DFT results

* FePS in P2$_{1}$/c, #14, nitrogen at the sulfur position: r2SCAN with HSE06 band edges ZPL position for hole capture by a center of charge -1 0.81 eV, lattice reorganization energy λ (h⁺ capture, initial q = -1) 0.20 eV, average phonon energy for hole capture in charge state -1 42 meV, Huang–Rhys factor S (lower bound, hole capture, q = -1) 4.7, classical NMP hole-capture barrier (initial charge state -1) 0.48 eV, PL band maximum ħω_max for radiative capture of a VBM hole in charge state -1 0.62 eV
* C$_{6}$H$_{16}$O$_{14}$ in P$\bar{1}$, #2: DSH theoretical band gap 9.3 eV
* Sr$_{2}$InIO$_{6}$ in C2/m, #12: r2SCAN E_above_hull 176 meV atom⁻¹, cohesive energy of the solid 4.27 eV/atom, ρ$_{calc}$ 5.97 g/cm3, formation energy with SOC -1.832 eV/atom
* Cu2SiS3 in Cmc21, interstitial H: r2SCAN with HSE06 band edges (1+/1−) level relative to the valence band maximum 0.93 eV, (1+/1−) level's depth below the conduction band minimum 1.46 eV
* 2H-CuScO$_{2}$ in P6$_{3}$/mmc, #194, hydrogen interstitial: DD-RSH-CAM (1+/0) level relative to the valence band maximum 1.87 eV, (1+/0) level's depth below the conduction band minimum 2.80 eV, (0/1−) level relative to the valence band maximum 3.00 eV, (0/1−) level's depth below the conduction band minimum 1.67 eV
* MgMnTi2O6 in R3, at 300 K: r2SCAN+U phonon frequency below which 50% of the heat is carried for a grain size of 100 nm 103 1/cm, phonon frequency below which 90% of the heat is carried for a grain size of 100 nm 287 1/cm
* CaCTeO$_{5}$ in Pbca, #61: r2SCAN atomic volume 13 A^3/atom; vs lab value: volume = 12.92 Å³/atom (diffraction)
* Li$_{11}$Co$_{2}$O$_{8}$ in Pmm2, #25: r2SCAN+U E_above_hull 35 meV atom⁻¹, ρ$_{calc}$ 2.76 g/cm3
* cadmium sulphate in Cmcm, hole-type charge carriers: r2SCAN + SOC Seebeck coefficient α for a doping density of 1e+18/cm³ at 900 K 787 μV K⁻¹, Seebeck coefficient α for a doping density of 1e+19/cm³ at 900 K 588 μV K⁻¹, Seebeck coefficient α for a doping density of 1e+20/cm³ at 900 K 392 μV K⁻¹, Seebeck coefficient α for a doping density of 1e+21/cm³ at 900 K 207 μV K⁻¹
* Ba$_{2}$B$_{4}$Se$_{13}$ in P2$_{1}$/c, #14, hydrogen interstitial, in the growth that favours it most: r2SCAN with HSE06 band edges (remark: further charges may be stable) energy of formation for net charge +1 with the electron chemical potential at the VBM 0.59 eV, energy of formation for net charge -1 with the electron chemical potential at the VBM 2.24 eV
* MnZrTe$_{3}$ in P2$_{1}$/m, #11: r2SCAN+rVV10 Pugh's ductility index (B/G) 2.04, longitudinal speed of sound 3.81 km/s, shear-wave speed c$_{s}$ 2.07 km/s, average acoustic velocity 2.31 km/s, T$_{D}$ 230 K, κ$_{min}$ 0.50 W/m-K
* LiGaSi$_{2}$O$_{6}$ in C2/c, #15, gallium antisite on the lithium site: HSE06 (remark: further charges may be stable; The perfect crystal gains by a distortion that a defect or a carrier set off in another calculation, so it is probably unstable at 0 K, and these numbers are for the undistorted form) (2+/1+) level relative to the valence band maximum 3.79 eV, (2+/1+) level's depth below the conduction band minimum 2.73 eV, (1+/0) level relative to the valence band maximum 4.16 eV, (1+/0) level's depth below the conduction band minimum 2.35 eV
* MgCd$_{2}$ZnS$_{4}$ in I$\bar{4}$2m, #121: the study of doping limits (r2SCAN, against HSE06's band edges) p-type doping limit above the VBM 0.13 eV, E$_{C}$ − E$_{F}$ at the n-type doping limit -0.37 eV
* Cs$_{2}$Pb$_{2}$Te$_{3}$ in I2$_{1}$3, #199, (301)-oriented surface: r2SCAN+rVV10 surface energy γ 0.2 J/m²
* LaOSe in Cmce, #64: r2SCAN + SOC (remark: The undoped crystal's own electrons and holes change the coefficient by 10 μV/K or more up to 10¹⁹ per cm³ at 900 K, and the second set's often at heavier doping and lower temperature too. Those values hang on the gap, and on giving electrons and holes the same relaxation time. r2SCAN usually makes a gap too narrow. HSE06 gives these bands a gap of 1.38 eV) intrinsic Seebeck coefficient along the a axis at 600 K -365 μV K⁻¹, intrinsic Seebeck coefficient along the a axis at 900 K -219 μV K⁻¹, intrinsic S$_{bb}$(600 K) -122 μV K⁻¹, intrinsic S$_{bb}$(900 K) -99 μV K⁻¹, intrinsic Seebeck coefficient along the c axis at 600 K -140 μV K⁻¹, intrinsic Seebeck coefficient along the c axis at 900 K -113 μV K⁻¹
* L12 AuAg$_{3}$ in Pm$\bar{3}$m, #221: HSE06 theoretical band gap 0.0 eV
* Ti$_{3}$AlO in Cmcm, #63: r2SCAN magnetic moment 0.0 μB per atom
* SrSeO4 in P21/c, holes: r2SCAN + SOC (remark: The holes are so heavy that they may hop rather than move in bands, which the calculation assumes) Seebeck coefficient α for a doping density of 1e+18/cm³ at 600 K 823 μV K⁻¹, Seebeck coefficient α for a doping density of 1e+19/cm³ at 600 K 625 μV K⁻¹, Seebeck coefficient α for a doping density of 1e+20/cm³ at 600 K 426 μV K⁻¹, Seebeck coefficient α for a doping density of 1e+21/cm³ at 600 K 228 μV K⁻¹
* MgPb$_{2}$ZnTe$_{4}$ in P3m1, #156: PET-OMAD-S (machine-learned potential) atomic volume 37 A^3/atom
* SrInSnH in P3m1, #156: r2SCAN+rVV10 effective mass of electrons in the (001) plane 0.17 m_0, electron effective mass along the c axis 0.88 m_0
* LiBO$_{2}$ in P2$_{1}$, #4: r2SCAN bulk modulus K 58 GPa
* glassy HfSiNO (atomic ratio Hf:Si:N:O = 18.2:18.2:18.2:45.5), zirconium at the hafnium position: HSE06 (remark: this method failed its lab check in oxides; a learned potential made the glass; the carrier often lies away from the defect) standard deviation of the thermodynamic transition level ε(+1/0) with respect to the VBM, over sites 0.16 eV
* HfZrMoRh in P4mm: r2SCAN formation energy from the elements -0.5 eV/atom
* Li$_{8}$NbO$_{6}$ in P$\bar{1}$, #2: r2SCAN electron DOS mass m$_{de}$ 14 m_0, effective conduction band density of states (300 K) 1.2e+21 cm⁻³, splitting between the lowest CB and the next like-spin CB 0.13 eV, hole effective mass 6.6 m_0, hole DOS effective mass 6.5 m_0, effective density of states at the valence band edge at room temperature 4.2e+20 cm⁻³
* Ti$_{2}$FeRh in P4/mmm, #123: r2SCAN spectral reflectance R(λ) at 450 nm 48 %, spectral reflectance R(λ) at 550 nm 50 %, spectral reflectance R(λ) at 633 nm 54 %, spectral reflectance R(λ) at 650 nm 55 %
* Ti$_{2}$CN in P4/mmm, #123: r2SCAN atomic volume 10 A^3/atom
* K$_{2}$Au(HF$_{2}$)F$_{4}$ in P$\bar{1}$, #2: r2SCAN E_above_hull 39 meV atom⁻¹, cohesive energy of the solid 3.38 eV/atom, ρ$_{calc}$ 3.86 g/cm3, formation energy with SOC -2.123 eV/atom
* Cu$_{2}$InAlTe$_{4}$ in I$\bar{4}$2m, #121: r2SCAN+rVV10 rms thermal displacement of Cu atoms parallel to c at 298 K 0.136 Å, square root of the mean-square displacement (MSD) of Cu along an axis normal to c at 298 K 0.130 Å, rms thermal displacement of In atoms parallel to c at 298 K 0.117 Å, square root of the mean-square displacement (MSD) of In along an axis normal to c at 298 K 0.115 Å, rms thermal displacement of Al atoms parallel to c at 298 K 0.106 Å, square root of the mean-square displacement (MSD) of Al along an axis normal to c at 298 K 0.109 Å
* CaIr2Si2 in I4/mmm: r2SCAN temperature coefficient of resistivity at room temperature 0.40 % per K, electrical resistivity at 77 K 1.4 uOhm cm, 8 nm wire resistivity at room temperature along the best of three axes 25 uOhm cm, electronic mean free path λ at room temperature weighted by contribution to the current 16 nm, transport relaxation time τ$_{tr}$ (Drude model, 300 K) 21 fs, electron thermal conductivity k$_{e}$ at room temperature (WF law) 65 W/m-K
* MnCu3 in P63/mmc: r2SCAN atomic volume 12 A^3/atom
* ordered AlSb$_{0.75}$As$_{0.25}$ in Pm$\bar{3}$m, #221: PBEsol (remark: doubtful) DOS within ~0.4 eV of E$_{F}$ 0.472 states/eV per atom
* LaRh2GeN in Cmcm: r2SCAN absorptive part of the interband relative permittivity at 3 eV 9.2, absorptive part of the interband relative permittivity at 5 eV 6.9